{"compound": "AlAsTe", "space_group": "Pca21", "method": "DFT-r2SCAN", "computed Eg^dir (with SOC) [eV]": 1.34}
{"compound": "Sr3S2I2", "space_group": "C2/m", "method": "r²SCAN+rVV10", "computed Eg^dir (with SOC) [eV]": 3.52}
{"compound": "Rb2HgB9Se9", "space_group": "P-1", "method": "DFT-r2SCAN", "computed Eg^dir (with SOC) [eV]": 2.31}
{"compound": "NiHf2S4", "space_group": "Cm", "method": "DFT-r2SCAN", "computed Eg^dir (with SOC) [eV]": 0.28}
{"compound": "BiGaTe", "space_group": "Pm", "method": "r²SCAN+rVV10", "computed Eg^dir (with SOC) [eV]": 0.60}
{"compound": "Cd5Te4Se", "space_group": "P3m1", "method": "r²SCAN+rVV10", "computed Eg^dir (with SOC) [eV]": 0.52, "experimental value": "Cd5Te4Se (alloy, F-43m): band gap 1.43 eV (photoluminescence)"}
{"compound": "CaAg2HgBr6", "space_group": "R3", "method": "r²SCAN+rVV10", "computed Eg^dir (with SOC) [eV]": 1.35}
{"compound": "Rb2SnI2Br4", "space_group": "I4/mmm", "method": "r²SCAN+rVV10", "computed Eg^dir (with SOC) [eV]": 0.77}
{"compound": "Rb6Au2H3Br", "space_group": "C2/m", "method": "r²SCAN+rVV10", "computed Eg^dir (with SOC) [eV]": 1.60}
{"compound": "CsKCd2Sb2", "space_group": "P-3m1", "method": "r²SCAN+rVV10", "computed Eg^dir (with SOC) [eV]": 0.34}
{"compound": "Bi3Mg2Sb3O14", "space_group": "R-3m", "method": "DFT-r2SCAN", "computed Eg^dir (with SOC) [eV]": 2.94}
{"compound": "Cs2RbPaF8", "space_group": "I-4m2", "method": "DFT-r2SCAN", "computed Eg^dir (with SOC) [eV]": 4.86}
{"compound": "KLuPo2", "space_group": "R-3m", "method": "r²SCAN+rVV10", "computed Eg^dir (with SOC) [eV]": 1.22}
{"compound": "AuGaS2", "space_group": "Fdd2", "method": "DFT-r2SCAN", "computed Eg^dir (with SOC) [eV]": 2.33}
{"compound": "Cs3Re3S4I4", "space_group": "Fm-3m", "method": "r²SCAN+rVV10", "computed Eg^dir (with SOC) [eV]": 2.45}
{"compound": "BiCd2PaO6", "space_group": "R3", "method": "DFT-r2SCAN", "computed Eg^dir (with SOC) [eV]": 2.63}